Compound & Symmetry & Functional & Remark & Result & lab value \\
\hline
orthorhombic TaNb2Pd & Cmmm & r²SCAN & - & volume per atom 17.1 Å³/atom & - \\
NaOsO3 & Pnma & r²SCAN & - & Néel temperature TN 686 K; mean-field ordering temperature 876 K; θCW -626 K; bandwidth of spin-wave excitations 228 meV; largest spin-wave velocity 79 km/s & Néel temperature 410 K (orthorhombic perovskite) \\
tetragonal strontium pernitride & I4/mmm & r²SCAN & may be too low, without LO-TO splitting & highest phonon frequency ω_max 1511 1/cm & - \\
trigonal NaBaTbCl6 & P-31c & HSE & 4f levels left out & calculated band gap Eg 6.72 eV & - \\
cubic W4GaTe4Se4 & F-43m & r²SCAN & doubtful: it includes the strain energy of another functional's geometry & E_f -0.36 eV atom⁻¹ & - \\
monoclinic tin niobate & C2/c & r²SCAN & - & mass-specific heat capacity at 300 K 0.439 kJ/(kg K) & - \\
LiGa (111)/B (10-11) interface & - & r2SCAN+rVV10 & - & shortest interatomic distance across the interface 2.03 angstrom; interface dipole -1.80 eV & - \\
rock-salt lithium chloride & - & HSE & - & calculated Eg^dir 7.78 eV; calculated band gap with SOC 7.74 eV & band gap 9.4 eV \\
monoclinic Y6ZnS5 & C2/m & r²SCAN & - & optical dielectric constant (real part, 633 nm) -3.9; imaginary part of the dielectric function at 633 nm 9.9 & - \\
Ta2ReS4Se2 & P3m1 & HSE06+D3(BJ) & - & DOS within ~0.2 eV of EF 0.400 states/eV per atom; spin polarisation near the Fermi level 0.09 %; largest atomic spin magnetic moment 0.831 μB & - \\
orthorhombic Ca2RhCuIn & Imm2 & r²SCAN & - & Rh 4d electron count per atom (filled states) 8.8; barycentre of the filled part of the Rh 4d band referenced to the Fermi energy -1.97 eV; Cu 3d electron count per atom (filled states) 9.8; barycentre of the filled part of the Cu 3d band referenced to the Fermi energy -3.12 eV; In 5s electron count per atom (filled states) 1.5; barycentre of the filled part of the In 5s band referenced to the Fermi energy -5.84 eV & - \\
triclinic Mn4Ga11 & P-1 & r²SCAN & - & 24 component of the elastic stiffness tensor in Voigt notation 4.8 GPa; 25 component of the elastic stiffness tensor in Voigt notation 4.6 GPa; 26 component of the elastic stiffness tensor in Voigt notation 0.8 GPa; 34 component of the elastic stiffness tensor in Voigt notation 8.2 GPa; 35 component of the elastic stiffness tensor in Voigt notation 8.4 GPa; 36 component of the elastic stiffness tensor in Voigt notation 0.3 GPa & - \\
orthorhombic SrCaV2O6 & Pmc2_1 & r2SCAN+U & - & shortest V–O bond length 1.85 angstrom; shortest Ca–O bond length 2.40 angstrom; shortest Sr–O bond length 2.51 angstrom & - \\
VFe2B4 & Immm & r²SCAN & - & net magnetization 0.00 Bohr magnetons per atom & - \\
hexagonal K3YSi2O7 & P6_3/mmc & r²SCAN & - & hull distance 0.0 meV atom⁻¹; crystal binding energy relative to isolated atoms 5.70 eV atom⁻¹; D_calc 3.05 g cm⁻³ & - \\
monoclinic Li2CrZrS4 & P2/m & r²SCAN & - & on-site magnetic moment m_Cr 3.18 μB; on-site magnetic moment m_Zr 0.06 μB & - \\